First-principles data

* LaNi2P2 [I4/mmm], double counting: fixed, kelvin: 600: PBEsol+DMFT at 600 K with a fixed double counting, paramagnetic paramagnet's gap by DMFT 0.0 eV, mass enhancement by DMFT 1.20, electronic heat capacity coefficient γ by DMFT, per formula unit 4.8 mJ/(mol K²), paramagnet's largest lasting local moment along one axis by DMFT 0.00 μB, largest instantaneous local moment along one axis by DMFT 0.98 μB; vs experiment: LaNi2P2 (I4/mmm): band gap 0 eV (metallic, no gap); LaNi2P2 (I4/mmm): Sommerfeld coefficient 7.4 mJ/(mol K²) (at low temperatures, from the heat capacity, on a polycrystal)
* AmBi2BrO4 [P4/mmm, #123]: r²SCAN energy above hull 0.0 meV/atom, cohesive energy 4.42 eV/atom, states at Fermi level 0.09 per eV per atom, unenhanced Sommerfeld coefficient 1.68 mJ/(mol K²), density 9.28 g/cm³, formation energy with spin-orbit coupling -1.880 eV/atom
* InIrO4 [P2/c, #13]: r²SCAN energy above hull 81 meV/atom, cohesive energy 4.65 eV/atom, states at Fermi level 0.37 per eV per atom, unenhanced Sommerfeld coefficient 5.22 mJ/(mol K²), density 8.72 g/cm³, formation energy with spin-orbit coupling -1.190 eV/atom
* iron-zirconium-silicon-boron amorphous alloy (62 at.% Fe, 10 at.% Zr, 20 at.% Si and 8 at.% B): r²SCAN (remark: a learned potential made the glass) vibrational entropy at 300 K 3.22 k_B per atom, zero-point energy 44.2 meV/atom